formula & symmetry & system & method & remark & highest-frequency Γ mode without LO–TO splitting [1/cm] & expt. \\
\hline
Pd$_{5}$Zn & P-62m, hexagonal & - & PET-MAD-S 1.6 (machine-learned potential) & without LO-TO splitting & 219 & - \\
RbAlC$_{2}$O$_{6}$ & R-3, rhombohedral & - & DFT (r2SCAN) & without LO-TO splitting & 1454 & - \\
Heusler TiCo$_{2}$Al & - & +3.6% biaxial (001) strain at constant perpendicular cell length & SevenNet-0 (machine-learned potential) & without LO-TO splitting & 227 & - \\
BaMg$_{2}$Si$_{2}$O$_{7}$ & C2/c, monoclinic & +4.5% biaxial (001) strain at constant perpendicular cell length & hybrid DFT (HSE06) & without LO-TO splitting & 1046 & - \\
PtPd$_{6}$Cu & Fm-3m, cubic & - & hybrid DFT (HSE06) & without LO-TO splitting & 242 & - \\
CsVOBr$_{3}$Cl & P1, triclinic & - & rVV10 & without LO-TO splitting & 994 & - \\
LiYBr$_{4}$ & P2/m, monoclinic & - & PET-OMAD-S+D3(BJ) (machine-learned potential) & without LO-TO splitting & 286 & - \\
RuNi$_{2}$Al$_{3}$ & P-3m1, trigonal & - & hybrid DFT (HSE06) & without LO-TO splitting & 364 & - \\
Li$_{5}$Cu & P4/mmm, tetragonal & at the lattice parameters of Ag$_{5}$Cu & hybrid DFT (HSE06) & without LO-TO splitting & 364 & - \\
CaP$_{4}$ & P2$_{1}$/c, monoclinic & - & DFT (r2SCAN) & without LO-TO splitting & 485 & - \\
Ni8Sn & I4/mmm & +3% biaxial strain in the (001) plane, other dimensions held & DFT (r2SCAN) & without LO-TO splitting & 242 & - \\
MgSnZn$_{2}$O$_{4}$ & Pmm2, orthorhombic & - & rVV10 & without LO-TO splitting & 556 & - \\
CrZrSnO$_{6}$ & P4$_{2}$nm, tetragonal & - & r2SCAN+U & without LO-TO splitting & 782 & - \\
ZnPtF$_{6}$ & P-31c, trigonal & - & DFT (r2SCAN) & without LO-TO splitting & 644 & - \\
ordered CaGa$_{1.5}$Al$_{0.5}$ & Cm, monoclinic & - & MACE-MPA-0 (machine-learned potential) & without LO-TO splitting & 256 & - \\
MgYGaO$_{4}$ & Imma, orthorhombic & - & PET-OMAD-S (machine-learned potential) & without LO-TO splitting & 666 & - \\
FeCo$_{2}$PdN & P4/mmm, tetragonal & +2.25% [110]/[001] shear strain & DFT (r2SCAN) & without LO-TO splitting & 661 & - \\
ordered CsLi$_{2}$P$_{0.5}$Sb$_{0.5}$ & Pmm2, orthorhombic & - & DFT (r2SCAN) & without LO-TO splitting & 455 & - \\
ZnTe & P6$_{4}$22, hexagonal & -2.4% (11-20) biaxial strain & bond-order (force field) & doubtful: it relaxed to a cell whose proportions differ from the given one's by over 8%; without LO-TO splitting & 261 & unstrained ZnTe (zinc blende, F-43m): highest zone-centre phonon = 177 cm⁻¹ (single crystal, 300 K, off-resonance Raman) \\
Bi2Sn5S8 & P-3m1 & - & r2SCAN+rVV10 & has imaginary modes; without LO-TO splitting & 257 & - \\
MnNi$_{2}$Co$_{3}$ & C2/m, monoclinic & - & MACE-MPA-0 (machine-learned potential) & without LO-TO splitting & 221 & - \\
Mg$_{6}$TiO$_{8}$ & Fm-3m, cubic & - & CAM-B3LYP & without LO-TO splitting & 702 & - \\
La$_{2}$Cu$_{3}$Si & Pmm2, orthorhombic & - & SevenNet-l3i5 (machine-learned potential) & without LO-TO splitting & 261 & - \\
AgMgNiF$_{6}$ & C2/c, monoclinic & - & r2SCAN+U & without LO-TO splitting & 520 & - \\